Calculated properties

Q: What does DFT-PBEsol give for Li substituting for Mg (site 1 of 2) in Mg2CoWO6 (R3) (1 in 8) (remark: doubtful)?
A: The theoretical largest gap near EF is 0.535 eV.

Q: What does DFT-r2SCAN give for F-samarium disilicate?
A: The C24 is 0.4 GPa, the C25 is 1.4 GPa, the C26 is 10.6 GPa, the C34 is 2.7 GPa, the C35 is 34.2 GPa and the C36 is -1.1 GPa.

Q: What does DFT-r2SCAN give for Ti3ZnGa2 (P4/mmm)?
A: The formation energy per atom is -0.44 eV atom⁻¹.

Task: estimate the DFT-HSE06 result for the point defect F_S in Bi2Se2S (Pnma) (remark: further charges may be stable).
Answer: transition level (1+/1−) above Ev 1.50 eV and transition level (1+/1−) below Ec 0.04 eV

Q: What does r2SCAN+rVV10 give for Tl2O (R-3m)?
A: The theoretical bandgap energy is 0.79 eV.

Q: What does DFT-PBEsol give for CuPdAsSeS (Cmc21)?
A: The cell volume per atom is 18.2 Å3/atom.

Q: What does DFT-r2SCAN give for SrScSi4N7 (P63mc) (remark: signs depend on the cell's orientation)?
A: The bare electronic contribution to r33 is 0.69 pm/V, the bare electronic contribution to r13 is -0.38 pm/V and the bare electronic contribution to r51 is -0.38 pm/V.

Q: What does r2SCAN and r2SCAN+rVV10 give for MgCdSeS (P3m1)?
A: The ε_inf is 4.89, the phonon contribution to the static permittivity is 2.88, the refractive index is 2.21, the refractive index anisotropy (Δn) is 0.013, the normal-incidence reflectance below the band gap is 0.142 and the high-frequency polarizability α∞ is 13.7 Å³ per formula unit.

Task: estimate the DFT-PBEsol result for ZrGe5N8 (R-3m).
Answer: elastic stiffness coefficient c13 106.9 GPa, elastic stiffness coefficient c33 370.2 GPa, elastic stiffness coefficient c44 121.0 GPa, ν (Hill average) 0.243, aggregate compressional wave velocity VP 7.796 km/s and polycrystalline shear wave velocity 4.540 km/s

Q: What does HISS give for LiZn2GaCd (I-4m2) (remark: doubtful: it relaxed to a cell whose proportions differ from the given one's by over 8%)?
A: The lowest zone-centre optic mode frequency (negative when imaginary) is 58.25 1/cm.

Task: estimate the DFT-r2SCAN result for the Rh-Ir-Pt compound RhIr2Pt2 (C2/m).
Answer: CIE L* 90, a* coordinate in CIELAB color space 0.00, b* value 1 and CIE 1976 a,b chroma 1

Q: What does DFT-r2SCAN give for terbium aluminum germanide (TbAl2Ge2) (P-3m1)?
A: The r2SCAN logarithmically averaged phonon energy ħω_log is 14.7 meV and the λ⟨ω²⟩ (r2SCAN) is 138 meV².

Task: estimate the r2SCAN+rVV10 result for C14H6CoKN2O8 (I41/a).
Answer: distance to the convex hull 175 meV atom⁻¹, cohesive energy 5.60 eV atom⁻¹ and mass density 2.15 g/cm³

Task: estimate the DFT-r2SCAN result for GdKTe2O8 (Cmcm).
Answer: μ_0M_s 0.51 T

Q: What does PBE0 give for the (Va_O–Va_O) defect complex in cubic yttria (Ia-3)?
A: The transition level (4+/3+) above Ev is 2.86 eV, the triple donor level (3+/2+) above Ev is 3.10 eV, the double donor level (2+/1+) above Ev is 4.04 eV, the donor level (1+/0) above Ev is 4.96 eV and the acceptor level (0/1−) above Ev is 5.61 eV.

Q: What does DFT-r2SCAN give for the (010) face of Hf-Zr-Nb compound HfZr3Nb (P-1) (7.0 Å thick film)?
A: The E_surf is 1.66 J m-2.

Task: estimate the DFT-r2SCAN result for the Ti-V-Mo compound Ti3VMo (C2/m).
Answer: D(EF) 1.11 per eV per atom

Task: estimate the EV93 result for ZrF4 (zirconium fluoride) (Fdd2).
Answer: relative permittivity εr (electronic contribution, averaged over directions) 2.289 and n∞ (orientational average) 1.513
Measurements on ZrF4 (monoclinic, C2/c) find a refractive index of 1.59 (at 589 nm, single value).

Task: estimate the DFT-HSE06 result for interstitial H in amorphous Nb2O5 (remark: this method failed its lab check; a learned potential made the glass; the carrier often lies away from the defect).
Answer: standard deviation of the (+1/0) trap level above EV among sites 0.18 eV

Task: estimate the DFT-r2SCAN result for neodymium tungsten nitride (NdWN3) (Pna21) (temperature: 300).
Answer: r2SCAN BTE lattice thermal conductivity along c at 300 K 5.73 W/m-K

Task: estimate the DFT-r2SCAN result for the (21-31) face of Pa-Ni compound PaNi5 (P6/mmm).
Answer: WF 4.26 eV

Task: estimate the DFT-HSE06 result for the (101) surface of BaAl2O4 (P212121) (ending in O over 2 Al, from the bulk band edges).
Answer: surface IP 7.68 eV

Q: What does r2SCAN+rVV10 give for mercury gold iodide (HgAuI3) (P-1)?
A: The Hg 5d PDOS per atom integrated over occupied states is 10, the occupied Hg 5d band centre relative to the VBM is -6.48 eV, the Au 5d PDOS per atom integrated over occupied states is 9.7, the occupied Au 5d band centre relative to the VBM is -2.38 eV, the I 5p PDOS per atom integrated over occupied states is 5.3 and the occupied I 5p band centre relative to the VBM is -2.05 eV.

Task: estimate the DFT-r2SCAN result for Mg3Ga5 (Cmcm) (remark: metallic, and in good metals electrons carry most of the heat).
Answer: Pugh ratio (K/G) 2.30, longitudinal sound velocity vL 4.39 km/s, transverse elastic wave velocity vt 2.30 km/s, mean sound velocity vm 2.58 km/s, characteristic Debye temperature Θ 287 K and minimum phonon thermal conductivity 0.70 W/m-K

Task: estimate the DFT-r2SCAN result for ZnMgGe2O6 (C2/c).
Answer: avg. on-site spring constant k of Mg 170 N/m, avg. on-site spring constant k of Zn 144 N/m, avg. on-site spring constant k of Ge 578 N/m and avg. on-site spring constant k of O 267 N/m

Q: What does r2SCAN+U give for NiCrO4 (nickel chromate) (Cmcm)?
A: The dω_max/dP is 2.0 cm-1/GPa, the Grüneisen constant of the highest-frequency vibration is 0.16, the minimum phonon Gruneisen parameter with a low-frequency cutoff of 50 cm-1 is 0.01 and the K is 79 GPa.

Task: estimate the DFT (LDA) result for tungsten molybdenum telluride (WMoTe4) (R3m).
Answer: theoretical bandgap energy 0.74 eV

Q: What does DFT-r2SCAN give for In3AlP4 (P-43m)?
A: The theoretical Eg (direct) is 1.69 eV.
Experiment gives In3AlP4 (alloy, P63mc) a band gap of 2.05 eV (nanostructure, 300 K, cathodoluminescence).

Task: estimate the DFT-r2SCAN result for the Ca-Mg-Ni compound CaMg7Ni5 (Imm2).
Answer: ε2 at 0.5 eV excluding the intraband (Drude) term 98, ε2 at 0.75 eV excluding the intraband (Drude) term 46, ε2 at 1 eV excluding the intraband (Drude) term 29, ε2 at 1.25 eV excluding the intraband (Drude) term 23, ε2 at 1.5 eV excluding the intraband (Drude) term 21 and ε2 at 2 eV excluding the intraband (Drude) term 14

Task: estimate the rev-vdW-DF2 result for HfMo2S8 (P-3m1) (remark: doubtful: it relaxed to a cell whose proportions differ from the given one's by over 8%).
Answer: theoretical bandgap energy 0.60 eV

Task: estimate the DFT-r2SCAN result for the Ca-Zn compound CaZn13 (Fm-3c).
Answer: C11 181 GPa, C12 40.1 GPa and C44 43.9 GPa

Q: What does r2SCAN+U give for manganese aluminum oxide (MnAlO3) (P-1) (at a temperature of 300 K)?
A: The 3rd-order/2nd-order force ratio in percent for thermal displacements with classical statistics is 13, the percentage of the inverse lifetime of heat-carrying phonons due to four-phonon collisions is 4 and the percentage contribution of tunneling to thermal conductivity is 2.